[HSE06 hybrid DFT] C8H7NO4S (P-1): theoretical band gap = 2.66 eV
[r²SCAN+rVV10] K4CeSm3S8 (R-3m) (remark: 4f levels left out): theoretical band gap = 0.66 eV
[SCAN+rVV10] Tl2VF6 (Fm-3m), under uniaxial strain of +1.6% in the [111] direction, other dimensions fixed: theoretical band gap = 0.00 eV
[r²SCAN+rVV10] In4As3Te (I-42m): theoretical band gap = 0.00 eV
[HSE06 hybrid DFT] K3LiBe2H8 (P-3m1): theoretical band gap = 5.74 eV
[HSE06 hybrid DFT] CaLaPdCu (Pm): theoretical band gap = 0.00 eV
[HISS] MoIr3 (Cmcm), cell parameters taken from MnIr3: theoretical band gap = 0.00 eV
[HSE06 hybrid DFT] FeThI (P-3m1): theoretical band gap = 0.00 eV
[r2SCAN meta-GGA] CaSn4Se5 (R-3m) (remark: doubtful: the gap is so narrow that the bands may be crossed or inverted): theoretical band gap = 0.13 eV
[HSE06 hybrid DFT] Na3Pa2PuTe6 (C2/m): theoretical band gap = 0.00 eV
[HSE06 hybrid DFT] rock-salt TlCl (Fm-3m): theoretical band gap = 3.03 eV [experiment: TlCl (Pm-3m): band gap 3.22 eV (indirect)]
[optB88-vdW] BaZnOS (Cmcm): theoretical band gap = 2.32 eV [experiment: band gap 3.9 eV (powder, diffuse reflectance)]
[HSE06 hybrid DFT] NiGeF6 (P-31c): theoretical band gap = 6.34 eV
[r²SCAN+D3(BJ)-ATM] C8H18N2S4 (C2/m): theoretical band gap = 1.99 eV
[SCAN+rVV10] Sn5S2Se2Te (R3m), biaxially strained by -1.2% in the (10-10) plane (remark: doubtful: the cell's symmetry or starting geometry may have kept it from a lower structure): theoretical band gap = 0.00 eV
[DFT (PBEsol)] MgZnO2 (P4/mmm), uniaxially strained by -1% along [110]: theoretical band gap = 1.61 eV [experiment: Mg0.5Zn0.5O (alloy): band gap 4.5 eV (film, metastable solid solution)]
[HSE06 hybrid DFT] Sn3Si3N8 (C2): theoretical band gap = 2.78 eV
[HSE06 hybrid DFT] Rb2LaNpTe4 (P2/m): theoretical band gap = 1.97 eV
[r²SCAN+rVV10] W2MoCo3 (Pmm2), at 3 GPa: theoretical band gap = 0.00 eV
[HSE06 hybrid DFT] Ru2Co2Cu2AlGa (P4mm): theoretical band gap = 0.00 eV
[r2SCAN meta-GGA] HfPo2O6 (P42/mnm): theoretical band gap = 2.39 eV
[HSE06 hybrid DFT] RbNbBr6 (F-43m): theoretical band gap = 2.21 eV
[r²SCAN+D3(BJ)-ATM] ZrCuAl(10-10) slab (P-62m), 5.7 Å thick film: theoretical band gap = 0.00 eV
[HSE06 hybrid DFT] BeGa2SiN4 (Pc): theoretical band gap = 5.02 eV